Simulation summary

When Zr3As (P42/n, #86) is calculated with PBEsol, the intraband plasma frequency Ωp is 1.6 eV, the RMS Fermi speed is 0.15 ×10⁶ m/s, the ω_log is 16 meV, the coupling-weighted RMS phonon energy is 18 meV, the λ⟨ω²⟩ is 150 meV² and the energy below which phonons contribute 50% of the EPC constant λ is 16 meV.
We ran r2SCAN on Ti3GeN (Cmcm, #63) and found that its intraband plasma frequency Ωp is 3.3 eV, its RMS Fermi speed is 0.34 ×10⁶ m/s, its ω_log is 28 meV, its coupling-weighted RMS phonon energy is 34 meV, its λ⟨ω²⟩ is 370 meV² and its energy below which phonons contribute 50% of the EPC constant λ is 30 meV.
When Sc3Cu4Ge4 (Immm, #71) is calculated with r2SCAN, the Drude plasma frequency in the a direction is 3.8 eV, the plasma energy ħω_p in the b direction is 3.1 eV and the plasma frequency ωp along c is 2.4 eV.
We ran PBEsol on CuAu-I-type MnPd and found that its Drude plasma frequency for carriers of each spin separately is 1.7 eV, its single-spin density of states at the Fermi energy is 0.085 per eV per atom, its spin-resolved e–ph coupling parameter, either spin is 0.048 and its electron–phonon transport coupling constant λtr for carriers of either spin is 0.065.
We ran r2SCAN on LiYCu2P2 (P-3m1, #164) and found that its intraband plasma frequency Ωp is 1.8 eV, its RMS Fermi speed is 0.61 ×10⁶ m/s, its ω_log is 16 meV, its coupling-weighted RMS phonon energy is 23 meV, its λ⟨ω²⟩ is 59 meV² and its energy below which phonons contribute 50% of the EPC constant λ is 17 meV.
When La2Pd6Zn (P-3m1, #164) is calculated with r2SCAN, the intraband plasma frequency Ωp is 3.8 eV, the RMS Fermi speed is 0.64 ×10⁶ m/s, the DOS at EF summed over both spin channels is 0.26 per eV per atom, the electron–phonon coupling constant λ is 0.16, the transport electron-phonon coupling constant is 0.16 and the energy below which phonons contribute 50% of the transport coupling constant λtr is 11 meV.
When Th3P4-type La3Se4 is calculated with r2SCAN, the intraband plasma frequency Ωp is 2.0 eV, the RMS Fermi speed is 0.19 ×10⁶ m/s, the ω_log is 9.5 meV, the coupling-weighted RMS phonon energy is 11 meV, the λ⟨ω²⟩ is 190 meV² and the energy below which phonons contribute 50% of the EPC constant λ is 9.0 meV.
When Sc4As3S (Cmmm, #65) is calculated with r2SCAN, the Drude plasma frequency in the a direction is 3.9 eV, the plasma energy ħω_p in the b direction is 3.9 eV and the plasma frequency ωp along c is 3.9 eV.
We ran r2SCAN on BaNi2Ge (Pmmn, #59) and found that its Drude plasma frequency in the a direction is 4.1 eV, its plasma energy ħω_p in the b direction is 4.3 eV and its plasma frequency ωp along c is 1.3 eV.
We ran r2SCAN on SrPtSi3 (I4mm) and found that its intraband plasma frequency Ωp is 4.8 eV, its RMS Fermi speed is 0.74 ×10⁶ m/s, its ω_log is 22 meV, its coupling-weighted RMS phonon energy is 27 meV, its λ⟨ω²⟩ is 370 meV² and its energy below which phonons contribute 50% of the EPC constant λ is 24 meV.
When Sr3Al2Sn2 (Immm, #71) is calculated with r2SCAN, the intraband plasma frequency Ωp is 2.3 eV, the RMS Fermi speed is 0.47 ×10⁶ m/s, the DOS at EF summed over both spin channels is 0.30 per eV per atom, the electron–phonon coupling constant λ is 0.37, the transport electron-phonon coupling constant is 0.38 and the energy below which phonons contribute 50% of the transport coupling constant λtr is 13 meV.
When Sc8CN3 (R-3m, #166) is calculated with r2SCAN, the intraband plasma frequency Ωp is 3.3 eV, the RMS Fermi speed is 0.35 ×10⁶ m/s, the ω_log is 33 meV, the coupling-weighted RMS phonon energy is 39 meV, the λ⟨ω²⟩ is 400 meV² and the energy below which phonons contribute 50% of the EPC constant λ is 33 meV.
We ran PBEsol with spin–orbit coupling on Hf2GaN (P63/mmc) and found that its Drude plasma frequency in the a direction is 4.2 eV and its plasma frequency ωp along c is 3.4 eV.
When LaMg5Ag2 (Immm, #71) is calculated with r2SCAN, the Drude plasma frequency in the a direction is 5.6 eV, the plasma energy ħω_p in the b direction is 4.4 eV and the plasma frequency ωp along c is 5.2 eV.
When PtSi2 (Pnnm, #58) is calculated with PBEsol with spin–orbit coupling, the Drude plasma frequency in the a direction is 3.4 eV, the plasma energy ħω_p in the b direction is 4.9 eV and the plasma frequency ωp along c is 3.1 eV.
We ran r2SCAN on ScCd3 (P63/mmc, #194) and found that its intraband plasma frequency Ωp is 4.5 eV, its RMS Fermi speed is 0.55 ×10⁶ m/s, its ω_log is 12 meV, its coupling-weighted RMS phonon energy is 15 meV, its λ⟨ω²⟩ is 64 meV² and its energy below which phonons contribute 50% of the EPC constant λ is 11 meV.
We ran r2SCAN on Pt2Ge (I4/mmm, #139) and found that its Drude plasma frequency in the a direction is 6.0 eV and its plasma frequency ωp along c is 9.1 eV.
When Nb4AlC3 MAX phase is calculated with r2SCAN, the intraband plasma frequency Ωp is 3.1 eV, the RMS Fermi speed is 0.41 ×10⁶ m/s, the DOS at EF summed over both spin channels is 0.28 per eV per atom, the electron–phonon coupling constant λ is 0.38, the transport electron-phonon coupling constant is 0.40 and the energy below which phonons contribute 50% of the transport coupling constant λtr is 25 meV.
We ran PBEsol on Ba4Nb14O23 (Cmmm, #65) and found that its Drude plasma frequency in the a direction is 1.4 eV, its plasma energy ħω_p in the b direction is 1.6 eV and its plasma frequency ωp along c is 3.1 eV.
When CaIrSi3 (I4mm, #107) is calculated with PBEsol with spin–orbit coupling, the intraband plasma frequency Ωp is 4.3 eV, the RMS Fermi speed is 0.56 ×10⁶ m/s, the DOS at EF summed over both spin channels is 0.39 per eV per atom, the electron–phonon coupling constant λ is 0.55, the transport electron-phonon coupling constant is 0.54 and the energy below which phonons contribute 50% of the transport coupling constant λtr is 20 meV. In experiments on it, the electron–phonon coupling constant is 0.56 (noncentrosymmetric tetragonal, CeIrSi3 structure type, single crystal, by McMillan's formula, specific heat with McMillan inversion).
When Sc3Rh4In (R-3m) is calculated with r2SCAN, the intraband plasma frequency Ωp is 2.1 eV, the RMS Fermi speed is 0.39 ×10⁶ m/s, the ω_log is 17 meV, the coupling-weighted RMS phonon energy is 21 meV, the λ⟨ω²⟩ is 32 meV² and the energy below which phonons contribute 50% of the EPC constant λ is 19 meV.
We ran r2SCAN on SrAu2Al2 (P4/nmm, #129) and found that its Drude plasma frequency in the a direction is 5.6 eV and its plasma frequency ωp along c is 3.5 eV.
We ran r2SCAN on ErAl2Ge2 (P-3m1) and found that its intraband plasma frequency Ωp is 5.0 eV, its RMS Fermi speed is 0.84 ×10⁶ m/s, its DOS at EF summed over both spin channels is 0.27 per eV per atom, its electron–phonon coupling constant λ is 0.32, its transport electron-phonon coupling constant is 0.36 and its energy below which phonons contribute 50% of the transport coupling constant λtr is 14 meV.
When Mg2Ni3Si Laves phase is calculated with r2SCAN, the Drude plasma frequency in the a direction is 2.7 eV and the plasma frequency ωp along c is 5.3 eV.